In experiments on unstrained BP (F-43m), the band gap is 2.2 eV (powder, optical spectroscopy). At the PBEsol+D3(BJ) level, cubic boron monophosphide (-1.5% uniaxial strain along [110], other dimensions held) shows a computed band gap of 0.93 eV.
At the HSE06 level, KBi in P21/c shows a computed band gap of 0.83 eV.
In the lab, Cu3VS4 (P-43m) shows a band gap of 1.55 eV (powder, optical spectroscopy). At the DD-r2SCANH with spin-orbit coupling level, sulvanite (Cu₃VS₄) shows a computed band gap of 2.12 eV.
At the r2SCAN level, rock-salt scandium monoantimonide (at 1.5 GPa) shows a computed band gap of 0.00 eV.
According to an optimally tuned hybrid with spin-orbit coupling, trigonal Al₂HfS₄ in P3̄m1, no. 164 has a computed band gap of 1.88 eV.
Measurements on HgSe (F-43m) find a band gap of 0.0 eV (zero-gap material). At the PBE level, cinnabar-type mercury(II) selenide in P3₂21, no. 154 shows a computed band gap of 0.64 eV.
Experiment gives AlAs (F-43m) a band gap of 2.17 eV (298 K). At the SCAN level, wurtzite aluminium arsenide shows a computed band gap of 2.04 eV.
According to PBEsol, tetragonal HfTaNb₂N₄ in P4/mmm, no. 123 has a computed band gap of 0.00 eV.